Calculated properties

Ba2MgAu3Ga4 [P-4m2] | DFT-r2SCAN | unscreened plasma energy of the conduction electrons 4.39 eV | minimum unscreened plasma energy over polarizations 3.70 eV | lowest plasmon energy 10.98 eV | −ε1/ε2 at 633 nm 0.43 | αs (opaque sample) 38 % | visible light transmittance of a 10 nm film 32 %
SrMg4Ag2 [P4_2/mnm] | DFT-r2SCAN | shear modulus G 20.2 GPa | E-modulus 52.5 GPa | ν 0.30 | ρ_calc 3.99 g/cm3 | bulk modulus under hydrostatic loading 43.3 GPa | universal elastic anisotropy (AU) 1.3
Cu3AsO4 [I-42m] | HSE06 with spin-orbit coupling | minimum direct gap minus fundamental gap from HSE06 with spin-orbit coupling 0.09 eV | decrease in the HSE06 bandgap on including SOC 0.04 eV
Ba5GaRh2O11 [Pnma] | DFT-r2SCAN | first-neighbor distance r(Ga–O) 1.80 Å | first-neighbor distance r(Rh–O) 1.91 Å | first-neighbor distance r(Ba–O) 2.48 Å
C2H18F6N8O2Si [P-1] | r²SCAN + SOC | spin-orbit-induced spin splitting in the valence band 0.00 meV | valence-band spin-splitting coefficient α 0.00 eV Å | conduction-band spin splitting 0.00 meV | spin-splitting parameter α of the conduction band 0.00 eV Å
CaYS2 [P6_3/mmc] | DFT-r2SCAN | imaginary part of the interband dielectric function at 0.5 eV 18 | imaginary part of the interband dielectric function at 0.75 eV 14 | imaginary part of the interband dielectric function at 1 eV 4.5 | imaginary part of the interband dielectric function at 1.25 eV 2.7 | imaginary part of the interband dielectric function at 1.5 eV 2.3 | imaginary part of the interband dielectric function at 2 eV 2.0
osmium (0001)/Si-terminated cobalt monosilicide (111) (FeSi type) | r²SCAN+rVV10 | W_sep 4.20 J m⁻² | adhesion energy Wad (capped at twice the metal's surface energy) 4.20 J m⁻² | Young's contact angle 81 degrees | interlayer distance at the interface 1.73 Å
AgAlSeS [I2_12_12_1] | DFT-r2SCAN (remark: signs depend on the cell's orientation) | ionic part of the EO coefficient r41 1.26 pm/V | ionic part of the EO coefficient r63 1.09 pm/V | ionic part of the EO coefficient r52 0.54 pm/V
K2Al2Sb2O7 [P-3m1] | DFT-r2SCAN | energy separation ΔE to the next valence band 0.26 eV
CeB6 (cerium hexaboride) [Pm-3m] | DFT-r2SCAN | principal component of the electric field gradient at the boron site -1.09 ×10²¹ V/m² | asymmetry parameter of the electric field gradient at B 0.00 | magnitude of e²qQ/h at the B site 1.07 MHz | highest B NQR frequency 0.534 MHz
GaPO3S [P1] | DFT-r2SCAN | vibrational contribution to the free energy at 50 K 82 meV per atom | vibrational contribution to the free energy at 100 K 80 meV per atom | vibrational contribution to the free energy at 200 K 70 meV per atom | vibrational contribution to the free energy at 298 K 53 meV per atom | vibrational contribution to the free energy at 600 K -31 meV per atom | vibrational contribution to the free energy at 1000 K -195 meV per atom
CsMg2Zn2P3 [P-4m2] | r²SCAN + SOC | spin-orbit-induced spin splitting in the valence band 9 meV | valence-band spin-splitting coefficient α 0.10 eV Å | conduction-band spin splitting 0.00 meV
CsSCN (cesium thiocyanate) [Pnma] | revPBE+D3, Reuss's bound, as under hydrostatic pressure | bulk modulus K 10 GPa [experiment: bulk modulus = 13.2 GPa (adiabatic)]
spinel MgGa2O4 [Fd-3m], electrons | r²SCAN + SOC | largest ratio of power factor to scattering time at 300 K 2.3 ×10¹⁰ W/(m K² s) | largest ratio of power factor to scattering time at 600 K 6.4 ×10¹⁰ W/(m K² s) | largest ratio of power factor to scattering time at 900 K 12 ×10¹⁰ W/(m K² s)
Sr2RuSbO6 [P2_1/c] | DFT-r2SCAN | dE_g/dP -4.1 meV/GPa | computed slope of Eg versus the natural logarithm of volume 0.68 eV | computed V(∂Eg^dir/∂V) 0.59 eV | d(log moment)/d(log volume) 0.72 | bulk modulus under hydrostatic loading 166 GPa
Cs2KGaF6 [Fm-3m] | DFT-r2SCAN | volume 18.1 Å³ per atom